Calculated properties

| Formula | Space group | Case | observed | Method | Remark | Result |
|---|---|---|---|---|---|---|
| trigonal PmPbRbCl6 | P-31c | - | - | r²SCAN+rVV10 shifted to the HSE06 gap | - | zero-frequency electronic refractive index 1.75; ε∞ 3.05; index of refraction n for 589 nm light 1.78; static electronic birefringence 0.045; Δn(589 nm) 0.051; reciprocal dispersive power 29 |
| monoclinic IrKF5 | C2/c | - | - | r²SCAN | - | K-site Vzz -0.22 ×10²¹ V/m²; EFG asymmetry parameter η at the K site 0.89; absolute value of eQV_zz/h at the potassium nucleus 0.323 MHz; highest nuclear quadrupole resonance frequency of potassium 0.182 MHz |
| trigonal Sn3TaS2Se6 | P3m1 | 3 GPa | - | mBEEF | - | calculated E_gap 0.00 eV |
| CsCl-type CoFe | - | - | - | r²SCAN | - | shear modulus 118 GPa; elastic modulus (E) 297 GPa |
| chalcopyrite SnBeAs2 | I-42d | - | - | ensemble Monte Carlo (on r²SCAN's valleys corrected by HSE06) | with couplings borrowed from higher states | 600 K electron drift velocity under an applied field of 100 kV/cm 0.46 10⁷ cm/s |
| w-boron nitride | P63mc | under +2.25% shear between [11-20] and [1-100] | unstrained BN (hexagonal, AA' stacking, P63/mmc): highest zone-centre phonon = 1367 cm⁻¹ (infrared spectroscopy) | PBEsol+D3(BJ) | without LO-TO splitting | highest-frequency Γ mode without LO–TO splitting 1127 cm⁻¹ |
| LaIn2Sn2 | Cmcm | - | - | r²SCAN | - | total DOS at the Fermi energy calculated with SOC 0.60 per eV per atom |
| rhombohedral In2CuPd4La | R-3m | - | - | r²SCAN | - | mean atomic volume 19.0 Å3/atom |
| zircon-type holmium orthovanadate | - | - | C11 = 246.4 GPa | BEEF-vdW | - | shear modulus of a randomly oriented polycrystal 51.3 GPa; orientation-averaged Young's modulus 136 GPa; isotropic Poisson ratio ν 0.320; C11 227 GPa; C12 42.2 GPa; C13 80.2 GPa |
| Pd3Cu2Au4 | C2/m | - | - | r²SCAN | - | CIE L* 81; CIE 1976 a* coordinate 1; colour coordinate b* 6; chroma (C*ab) 6 |
| monoclinic SbTeSe4 | C2/c | biaxially strained by +1.5% in the (001) plane | - | r²SCAN+D3(BJ) | - | length of lattice vector a 13.63 Å; lattice constant b 7.891 Å; unit-cell edge length c 12.38 Å; calculated density 5.738 g/cm^3; nearest-neighbor distance averaged over all atoms 2.799 Å; smallest first-neighbour distance of tellurium 2.798 Å |
| trigonal Hf2N2S | P-3m1 | sulfur-site fluorine (F_{S}) | - | HSE | - | (+/0) defect level above the top of the valence band 1.75 eV; (+/0) defect level below the bottom of the conduction band 0.01 eV |
| Nb3B2S | P63/mmc | - | - | r²SCAN | - | Nb 4d orbital occupancy per atom 4.1; centre of gravity of the occupied Nb 4d states with respect to the Fermi energy -3.68 eV; B 2p orbital occupancy per atom 2.4; centre of gravity of the occupied B 2p states with respect to the Fermi energy -3.39 eV; S 3p orbital occupancy per atom 4.4; centre of gravity of the occupied S 3p states with respect to the Fermi energy -5.81 eV |
| orthorhombic CoZrGe | Pnma | - | - | r²SCAN | - | average Zr Bader charge 1.53 e; average Co Bader charge -0.51 e; average Ge Bader charge -1.02 e |
| Sr2AgAu6Ge | C2/m | - | - | r²SCAN | - | total DOS at the Fermi energy calculated with SOC 0.33 per eV per atom |
| triclinic Sn17Ge2 | P1 | - | - | r²SCAN | - | mean atomic volume 35.2 Å3/atom |
| tetragonal FeCrCaP2 | I-4m2 | - | - | r²SCAN | metallic, and in good metals electrons carry most of the heat | bulk modulus divided by modulus of rigidity 1.28; longitudinal sound velocity 5.36 km/s; sound velocity vT (shear mode) 3.32 km/s; average elastic wave velocity vm 3.66 km/s; Debye characteristic temperature 428 K; κL,min 1.0 W/m-K |
| tetragonal CuTi2Sb3 | P-4m2 | - | - | r²SCAN | - | bulk modulus B 101 GPa |
| monoclinic TiGaLaO5 | C2/c | - | - | r²SCAN | - | static dielectric constant 73.3 |
| hexagonal vanadium monocarbide | P63/mmc | - | VC (Fm-3m): density = 5.77 g/cm³ (specific gravity); VC (NaCl-type, Fm-3m): cohesive energy = 6.865 eV per atom | r²SCAN | - | calculated density 5.79 g/cm^3; crystal binding energy relative to isolated atoms 6.68 eV atom⁻¹; density of states at the Fermi level 0.291 per eV per atom |
| tetragonal Mo4NbTa5 | P4/mmm | - | - | r²SCAN | - | ρλ figure of merit along the worst transport axis 11.8 ×10⁻¹⁶ Ω m² |
| monoclinic InB5N3P3 | Cm | in the GaB5N3P3 lattice | - | r²SCAN | - | electronic DOS in a window of about ±0.4 eV centered on the Fermi energy 0.151 states/eV per atom |
| monoclinic InK2RbBr4 | P2/m | - | - | r²SCAN+rVV10 | - | bulk modulus B 18 GPa |
| tetragonal spinel trimanganese tetroxide | - | - | - | optB88-vdW | - | C33 146 GPa; C44 43.7 GPa; C66 25.7 GPa |